HSE predicts that Sn2P2Se6 in Pc has a calculated least direct gap of 2.15 eV. Experiment gives it a band gap of 2.0 eV (77 K).

HSE gives LaPSe in P21/m a calculated least direct gap of 1.16 eV.

HSE predicts that TlBO2 in R32 has a calculated least direct gap of 1.82 eV.

HSE gives YAgSe2 in P2_12_12_1 a calculated least direct gap of 1.99 eV.

r²SCANh predicts that PbBiO2Br in Cmcm has a calculated least direct gap of 3.26 eV, a density of 8.45 g/cm³ and an energy above competing phases of -63 meV/atom. Measurements on PbBiO2Br (alloy, I4/mmm) find a band gap of 2.64 eV (optical absorption).

HSE gives YNb3O6 in P-62m a calculated least direct gap of 2.25 eV.

HSE predicts that Hg3SnSe2F6 in P-3m1 has a calculated least direct gap of 3.87 eV.

r²SCAN gives CaCo2PtO6 in Cmcm a calculated least direct gap of 1.94 eV.

HSE gives RbAuS2 in P4/mbm a calculated least direct gap of 2.57 eV.

HSE predicts that Sr2CuO2I in Pmmn has a calculated least direct gap of 3.61 eV.

HSE gives rocksalt CoO in Fm-3m a calculated least direct gap of 4.24 eV and a density of 6.48 g/cm³. In experiments on it, the density is 6.5 g/cm³ (rocksalt).

HSE gives thorium brannerite (ThTi2O6) a calculated least direct gap of 4.94 eV.